InPS3 in Cmc21 by rVV10 → wavenumber of the lowest-lying optical phonon at the Brillouin zone centre (negative if imaginary) -153.9 cm^-1
YScO3/BiGa0.5Y0.5O3 on YScO3(001) by a dielectric-dependent hybrid + spin-orbit coupling → E_v(YScO3) - E_v(BiGa0.5Y0.5O3) -0.959 eV, computed band gap E_g of YScO3 6.718 eV, computed band gap E_g of BiGa0.5Y0.5O3 3.563 eV
langasite-type TaGa3Ca3Si2O14 by rev-vdW-DF2 → C33 216 GPa, C44 28.5 GPa, C66 38.5 GPa; vs observed: C33 = 218.3 GPa (4.2 K, ultrasonic pulse-echo), C44 = 41.5 GPa (impedance and pulse-echo), C66 = 38.3 GPa (4.2 K, ultrasonic pulse-echo)
Zn4Sc3Si2 in P31m, In on the Si site (In_Si), 1 out of 6 by HSE06 → substitution energy 0.96 eV
ZrSn2S4Se2 in P3m1 by rVV10 → electron band mass 0.52 m₀
AuRb2Sb in Cmcm by r2SCAN+rVV10 → energy offset between the first and second valence bands 0.50 eV
MgLuKTe3 in Cmcm by r2SCAN+rVV10 → E_above_hull 31 meV per atom, cohesive energy (E_coh) 3.83 eV atom⁻¹, crystal density 5.21 g/cm³, spin-orbit-corrected formation energy per atom -1.352 eV atom⁻¹
Al3CuPt in P21/m by r²SCAN → Bader partial charge averaged over Pt sites -3.99 e, Bader partial charge averaged over Cu sites -1.13 e, Bader partial charge averaged over Al sites 1.70 e
VSc6MgN8 in Fm-3m by r²SCAN → formation energy -1.89 eV atom⁻¹
Ir5Zr4Mg in P4/mmm by r²SCAN → perceptual lightness L* 72, a* coordinate in CIELAB color space 5, CIELAB b* 2, chroma C* 5
Pa-3 ZnSe2(100) on I4/mcm KN3(001) by r2SCAN+rVV10 with HSE06 band edges → E_v(ZnSe2) - E_v(KN3) 2.23 eV, E_c(ZnSe2) - E_c(KN3) -1.64 eV
amorphous Hf0.63Si0.25La0.12O1.94 by r²SCAN (remark: a learned potential made the glass) → static relative permittivity 16.027
AgNi3Sb8 in R-3 by r²SCAN → DOS at the Fermi level 0.32 per eV per atom
CuLaBaO4 in I4mm, biaxial ε_∥ = +2%, (001) plane by MACE-MPA-0 (machine-learned potential) → average volume per atom 14.6 Å³ per atom
Pb3Ac in R-3m by Eliashberg theory (on r2SCAN's linear response, with PBEsol's spin-orbit correction) → Sommerfeld coefficient γ (r2SCAN, SOC-corrected where applicable) 13.39 mJ/(mol K²), anisotropic Eliashberg T_c (r2SCAN, with any spin-orbit correction) 4.6 K, EPC constant λ 1.18, T_c (isotropic Migdal–Eliashberg) 4.6 K, relative spread of the superconducting gap over the Fermi surface (r2SCAN, with any SOC correction) 11 %, intrinsic London penetration depth from r²SCAN, with any correction for spin-orbit coupling 98 nm
CoMo5Ta2 in Pmmm by PET-OMat-S (machine-learned potential) (remark: without LO-TO splitting) → maximum zone-center phonon frequency (no LO-TO splitting) 244 cm^-1